Simulation summary

compound, space group, case, functional, remark, result, lab value
AlSnSbO6, #163, "v_Al center, at the chemical potential limit most favorable to the defect", r2SCAN with HSE06 band edges, further charges may be stable, energy of formation for net charge +2 with the electron chemical potential at the VBM 4.18 eV; energy of formation for net charge +1 with the electron chemical potential at the VBM 4.78 eV; energy of formation for net charge 0 with the electron chemical potential at the VBM 6.11 eV; energy of formation for net charge -1 with the electron chemical potential at the VBM 7.75 eV; energy of formation for net charge -2 with the electron chemical potential at the VBM 9.49 eV; energy of formation for net charge -3 with the electron chemical potential at the VBM 12.02 eV, -
Sr4Zn3SF13, #6, two solute atoms near each other, HSE06 hybrid DFT, doubtful: the reference from which the result counts may be unsound, E(pair) − E(isolated defects) -1.396 eV, -
wolframite-type nickel(II) tungstate, -, (010) slab, r2SCAN+U, -, surface energy σ 0.78 J/m^2, -
Na2Ca2OsO6, #12, -, HSE06 hybrid DFT, -, computed smallest valence-to-conduction band separation at the same k-point 1.63 eV, -
KAg3ZrSe4, #215, -, r2SCAN+D3(BJ)-ATM, -, lowest zone-center optical phonon frequency (negative if imaginary) 35.02 cm⁻¹; mean clamped-ion dielectric constant 4.933; zero-frequency electronic refractive index (directional average) 2.221; birefringence n∥ − n⊥ relative to the optic axis 0.000, -
YCu2, #74, -, r2SCAN+D4, -, volume 17.4 Å3/atom, volume 18.07 Å³/atom (diffraction)
Y8IrGa2, C2/m, -, r2SCAN meta-GGA, -, maximum ρλ over the transport axes 49.3 ×10⁻¹⁶ Ω m², -
LiYCdCl6, #163, -, r2SCAN+rVV10, -, electron mass m* in the basal (ab) plane 0.78 m_0; electron effective mass me* along the c direction 1.8 m_0, -
LaCoAs2, #129, -, r2SCAN meta-GGA, -, volume 20.3 Å3/atom, -
Ag3BiO3, I41, "Co on Bi's site, site 8b at 0.1 0.78 0.63, in equilibrium with the phases into which the crystal would decompose", r2SCAN with HSE06 band edges, further charges may be stable, energy of formation for net charge -4 with the electron chemical potential at the VBM 11.02 eV, -
titanium mononitride (TiN), -, -, "PET-OMAD, Reuss's bound at 300 K, on a structure that the potential relaxed and DFT didn't", -, bulk modulus B 264 GPa, "bulk modulus 270 GPa (polycrystal, 298 K)"
In4BP3As2, Imm2, -, DFT (PBEsol), -, formation energy per atom -0.06 eV/atom, -
thallium(I) dichromate (Tl2Cr2O7), #2, -, r2SCAN meta-GGA, -, optical permittivity ε_opt 4.21; ε_ionic 9.31; real part of the refractive index 2.05; birefringence 0.168; R (below Eg) 0.119; electronic polarizability 22.8 Å³ per formula unit, -
HgTi2C, R-3m, -, DFT (PBEsol), -, volume 14.4 Å3/atom, -
TiNbP, #62, -, r2SCAN meta-GGA, -, principal EFG component Vzz at the Ti site -1.13 ×10²¹ V/m²; (Vxx − Vyy)/Vzz at the Ti site 0.61; absolute value of eQV_zz/h at the titanium nucleus 6.72 MHz; highest Ti NQR frequency 1.38 MHz; principal EFG component Vzz at the Nb site -3.69 ×10²¹ V/m²; (Vxx − Vyy)/Vzz at the Nb site 0.30, -
CrTe2I, C2/m, -, r2SCAN+rVV10, -, energy above the convex hull 22 meV atom⁻¹; E_coh 2.94 eV/atom; theoretical density 5.76 g/cc; formation energy with SOC -0.379 eV/atom, -
filled beta-cristobalite-type CsTaN2, #227, -, r2SCAN meta-GGA, -, lowest zone-center optical phonon frequency (negative if imaginary) -91.10 cm⁻¹, -
GaAl2N3, Imm2, -, r2SCAN meta-GGA, -, lowest zone-center optical phonon frequency (negative if imaginary) 214.3 cm⁻¹; average lattice thermal conductivity at 300 K 115.3 W/(m·K); average κL at 300 K (isotopically pure) 121.1 W/(m·K), -
Ga3AlNAs3, #6, ε_biax = +0.5% in the (001) plane, DFT (PBEsol), -, lowest zone-center optical phonon frequency (negative if imaginary) 45.57 cm⁻¹, -
SrAcFeReO6, #123, -, r2SCAN+U, -, bulk modulus B 182 GPa, -
zirconium silicon telluride (ZrSiTe), #129, -, rev-vdW-DF2, -, volume 21.8 Å3/atom, volume 21.58 Å³/atom (diffraction)
GaP0.1875Sb0.8125/In0.25Al0.75P on In0.269Ga0.731As(110), -, -, HSE06 with spin–orbit coupling, -, conduction band step from the first layer to the second layer -0.0580 eV; valence band step from the second layer to the first layer 1.50 eV; computed band gap of the first layer 0.529 eV; computed band gap of the second layer 1.98 eV, -
BaAu2SnS4, #23, -, HSE06 with spin–orbit coupling, -, relaxation-time-normalized electrical conductivity of the undoped crystal at 900 K 0.00042 ×10¹⁸ per Ω m s, -
NdCu4Al8, #139, -, r2SCAN meta-GGA, -, mean atoms-in-molecules (AIM) basin volume for Nd 19.5 Å^3; mean atoms-in-molecules (AIM) basin volume for Cu 18.2 Å^3; mean atoms-in-molecules (AIM) basin volume for Al 13.3 Å^3, -
C11H9BrN2O2, P-1, -, r2SCAN+rVV10, -, electron band mass 8.30 m_0, -
BiSbTe3, P21/m, -, r2SCAN+rVV10 shifted to the HSE06 gap, -, RI (long-wavelength limit) 4.78; optical permittivity ε_opt 22.9; 589 nm refractive index 5.59; long-wavelength birefringence 0.530; refractive-index anisotropy at 589 nm 1.197; direct absorption edge (α = 1 μm⁻¹) 1.03 eV, -
TiSnO4, #65, -, r2SCAN+rVV10, -, theoretical density 5.70 g/cc; energy above the convex hull of competing phases 23 meV atom⁻¹; E_coh 5.91 eV/atom, -
Ba2AgZn3In4, #115, -, r2SCAN meta-GGA, -, principal EFG component Vzz at the Ba site 2.77 ×10²¹ V/m²; (Vxx − Vyy)/Vzz at the Ba site 0.29; absolute value of eQV_zz/h at the barium nucleus 15.8 MHz; highest Ba NQR frequency 8.02 MHz; principal EFG component Vzz at the Ag site 0.97 ×10²¹ V/m²; (Vxx − Vyy)/Vzz at the Ag site 0.00, -
Pt2CoAl4, #123, -, r2SCAN+rVV10, -, electronic DOS in a window of about ±0.2 eV centered on the Fermi energy 0.263 states/eV per atom; electron spin polarization in an energy window around EF 15.74 %; largest on-site spin moment 1.466 μB, -
La2AgAuIn2Ga4, #5, ε_biax = -0.8% in the (001) plane, HSE06 hybrid DFT, -, electronic DOS in a window of about ±0.2 eV centered on the Fermi energy 0.225 states/eV per atom; E(ε) − E(0) 1.307 meV atom⁻¹; average in-plane stress (tensile positive) -1.283 GPa, -
Hf4Co3Ru, #139, -, r2SCAN meta-GGA, "metallic, and in good metals electrons carry most of the heat", K/μ 1.94; longitudinal sound velocity vL 4.65 km/s; transverse wave speed cT 2.57 km/s; average elastic wave velocity vm 2.86 km/s; Debye temperature θD 337 K; minimal lattice thermal conductivity (k_min) 0.85 W/(m·K), -
La3SnO6, #148, substitutional vanadium impurity at the tin site, "r2SCAN, against HSE06's band edges", -, donor CTL below the CB minimum 2.36 eV; acceptor level above the VBM 1.38 eV; depth of the defect's deepest level from the nearer band edge 1.38 eV, -